Simulation summary

Compound  Symmetry  System  Method  Remark  Theoretical band gap [eV]  expt.
RhSn3PO4  R3  -  HSE06 hybrid DFT  -  1.02  -
Cs2Po  Fm-3m  -  HSE06 hybrid DFT  -  2.18  -
LiClO4·H2O  P1  -  HSE06 hybrid DFT  -  7.96  -
α-Ti  P63/mmc  at 1.5 GPa  DFT (PBEsol)  -  0.00  Ti (P63/mmc) at ambient pressure: band gap = 0 eV (a metal, no gap)
BaCuSF  Cmcm  -  r2SCAN meta-GGA  -  1.45  BaCuSF (P4/nmm): band gap = 3.2 eV (298 K, bulk sample, undoped)
Ca2SF2  P-3m1  -  HSE06 hybrid DFT  -  4.76  -
InP  -  under biaxial strain of -1.5% in the (001) plane, other dimensions fixed  GW (G₀W₀@PBE)  -  1.34  unstrained InP (sphalerite, F-43m): band gap = 1.35 eV (at Γ)
PtAl4  I4/m  -  DFT (PBE)  -  0.00  -
KLuS2  R-3m  -  HSE06@PBE  -  3.39  optical gap = 4.03 eV (at room temperature, by photoluminescence excitation, on Eu-doped single-crystalline platelets)
Mg2SbN3  Cmcm  -  r²SCAN+rVV10  -  0.60  -
MgAlH4(BH4)  P2  -  HSE06 hybrid DFT  -  4.40  -
Pb2LuSbO6  Fm-3m  -  DD-r²SCANH with spin-orbit coupling  -  3.84  -
Na2NiS2  Ibam  -  HSE06 hybrid DFT  -  2.14  -
MgInCl3  R-3  -  HSE06 hybrid DFT  -  3.65  -
PbSe  -  sheet  HSE06 hybrid DFT  -  1.67  -
YScGe  Pnma  -  r2SCAN meta-GGA  -  0.00  -
KOsO4  I41/a  -  HSE06 hybrid DFT  -  1.63  -
ordered HfSnSe2.5S0.5  Pmn21  -  HSE06+D3  -  1.19  -
YOBr  P4/nmm  -  HSE06 hybrid DFT  -  5.69  -
W2MoReB4  Pmm2  -  r2SCAN meta-GGA  -  0.00  -
Ba6Pr2Ga4O15  Cmc21  without spin polarization  r2SCAN meta-GGA  4f levels left out  4.23  -
InAs  -  +1% [001] uniaxial strain  DFT (PBEsol)  -  0.00  unstrained InAs (sphalerite, F-43m): band gap = 0.36 eV (at Γ)
NbIr  Pmma  -  DFT (PBE)  -  0.00  NbIr (phase not stated): band gap = 0 eV (a metal, no gap)
Ir7Si  Fm-3m  -  r2SCAN meta-GGA  -  0.00  -